Computed values

compound, space group, system, functional, result, measured
CuTi4N3, "P63/mmc, hexagonal", -, r²SCAN, average atomic basin volume of copper from Bader analysis 19.2 Å3; average atomic basin volume of titanium from Bader analysis 8.7 Å3; average atomic basin volume of nitrogen from Bader analysis 11.1 Å3, -
Ta2O5, Pmmn, at 5 GPa, GGA-PBEsol, atomic volume 14 Å3/atom, Ta2O5 (Pmmm) at ambient pressure: volume 12.73 Å³/atom (diffraction)